DFT results

Y3Fe2Si3 [No. 63]
functional: r²SCAN
compression modulus: 93 GPa

MgZnGa3 [No. 11]
functional: r²SCAN
Mg-site Vzz: 0.71 ×10²¹ V/m²
asymmetry parameter η of the Mg EFG tensor: 0.16
Mg quadrupolar coupling magnitude: 3.42 MHz
highest zero-field quadrupole resonance frequency of the Mg nuclei: 1.02 MHz
Zn-site Vzz: -2.44 ×10²¹ V/m²
asymmetry parameter η of the Zn EFG tensor: 0.85

Ba2TaSnO6 [No. 123], +1.5% strain applied along the [110] axis
functional: GGA-PBEsol
D(E) averaged from about 0.2 eV below to about 0.2 eV above EF: 0.099 states/eV per atom
strain energy per atom: 2.069 meV/atom
uniaxial stress (+ tensile, − compressive): 3.070 GPa

ZnWO4 [P2/c]
functional: r2SCANh
total (electronic + ionic) dielectric constant: 17.3
experiment: static permittivity = 15 (microwave permittivity)

Ho2PdGe6 [No. 38]
functional: r²SCAN
g(EF): 0.22 per eV per atom

La4Ag2CdGa [No. 166], using the La4Ag2InGa cell parameters
functional: BEEF-vdW
D(E) averaged from about 0.2 eV below to about 0.2 eV above EF: 1.284 states/eV per atom

Ni5SnAs [No. 123]
functional: r²SCAN
ratio of absorption cross-section to particle volume for a small sphere suspended in water at wavelengths of 400 to 700 nm: 21 μm²/μm³
ratio of absorption cross-section to particle volume for a small sphere suspended in water at wavelengths of 700 to 1350 nm: 4.4 μm²/μm³

hexagonal GdInO3, temperature: 300, mass of: In, mass: 27.0
functional: Boltzmann equation in r2SCAN, with In's mass set to 27
average phonon linewidth-to-frequency ratio at room temperature from the r2SCAN Boltzmann transport equation with the mass of one element modified: 1.70 %
off-diagonal share of the phonon thermal conductivity at room temperature from r2SCAN Boltzmann transport with one atomic species assigned a different mass: 5.81 %
four-phonon contribution to the total scattering rate of heat-carrying phonons at room temperature with one element's mass modified (BTE, r2SCAN): 3.1 %
κ-weighted median phonon MFP at room temperature with mass substitution on one element (Boltzmann transport, r2SCAN meta-GGA): 130.6 nm

Gd2Cu2Tl [No. 65]
functional: r²SCAN
formation energy: -0.32 eV atom⁻¹

Ti4Fe [No. 87], (001) biaxial strain, ε∥ = +1.6%, ε⊥ = 0
functional: GGA-PBEsol
softest optical mode frequency at q = 0 (negative if unstable): 86.95 cm-1

Ge5Te6 [P-3m1], temperature: 300, grain: 20
functional: r2SCAN+rVV10
remark: without scattering by electrons; metallic, and in good metals electrons carry most of the heat; the lattice part leaves out scattering by electrons, so may be too high
Tr(κL)/3 of the isotopically pure material at room temperature (BTE, r2SCAN functional): 1.74 W/(m·K)

Cs2U3OsO12 [R-3m], 189Os Mössbauer spectrum
functional: r²SCAN
osmium isomer shift δIS (rel. to Ir-189 source): -0.28 mm/s

La6CmO12 [R-3]
functional: r²SCAN
energy above hull (E_hull): 0.0 meV/atom
cohesive energy: 6.65 eV atom⁻¹
density: 6.70 g/cm^3
net magnetic moment: 4 μB per formula unit
formation enthalpy with spin-orbit coupling: -3.445 eV atom⁻¹

SrTiO3(100)/BiOF(001)
functional: r2SCAN+rVV10 with HSE06 band edges
Ev(film) - Ev(substrate): 0.922 eV

Cr23C6-type Co20Al3B6
functional: r²SCAN
average linear thermal expansivity at room temperature: 12.3 10⁻⁶/K
average linear CTE (300–1000 K): 14.1 10⁻⁶/K
fully quasi-harmonic thermal expansion coefficient at room temperature: 13.2 10⁻⁶/K
electronic part of the thermal expansion: 0.3 10⁻⁶/K
thermodynamic Gruneisen parameter (300 K): 2.19
thermal pressure slope αV·KT at room temperature: 8.1 MPa/K

Rb2TiO3 [No. 64]
functional: derived from HSE06, and from the study of self-trapping (r2SCAN, with the carrier's self-interaction removed), with any spin-orbit correction
computed bandgap with any SOC correction, minus the depth of the electron polaron level: 3.85 eV

TaW [No. 11]
functional: r²SCAN
bulk resistivity at room temperature: 8.4 μΩ-cm

BeBr2 [Ibam], electrons
functional: r2SCAN + SOC
max. power factor/τ (T = 300 K): 9.6 ×10¹⁰ W/(m K² s)
max. power factor/τ (T = 600 K): 31 ×10¹⁰ W/(m K² s)
max. power factor/τ (T = 900 K): 55 ×10¹⁰ W/(m K² s)

Cu2CdSiSe3S [No. 8]
functional: AMSET without the carriers' screening of phonons (r2SCAN's bands fitted to HSE06's, with spin-orbit coupling)
ratio of POP to total scattering rate for holes in the pristine crystal at room temperature: 97 %
ratio of the maximum p-type power factor along the best axis to the worst-axis power factor at the same carrier concentration (AMSET, 300 K): 1.8
AMSET best-axis power factor S²σ at optimal hole doping at room temperature: 11.9 μW/(cm K²)
σ (p = 10¹⁹ cm⁻³, 300 K, AMSET): 65 S/cm
hole drift mobility μ computed using AMSET at a carrier density of 10¹⁹ cm⁻³ and 300 K: 41 cm²/Vs

Bi4Te3S3 [No. 31], under +2.25% shear between [010] and [100]
functional: rVV10
softest optical mode frequency at q = 0 (negative if unstable): 11.12 cm-1

CaZrIr2 [No. 123]
functional: r²SCAN
cell volume per atom: 18.8 Å³ per atom

SrCuScTe2S [No. 63], (001) slab, half a plane of SrCuS termination above Te, from the bulk band edges
functional: r²SCAN
valence band maximum below the vacuum level: 4.07 eV

ZrRuGa [No. 189]
functional: r²SCAN
Ru quadrupolar coupling magnitude: 89.5 MHz
highest zero-field quadrupole resonance frequency of the Ru nuclei: 26.9 MHz

Cu2S [P43212], at 300 K
functional: r²SCAN
median mean free path (MFP) of heat-conducting phonons: 12 nm
median speed of heat-carrying phonons: 2.0 km/s
median τ of heat-carrying phonons: 6.6 ps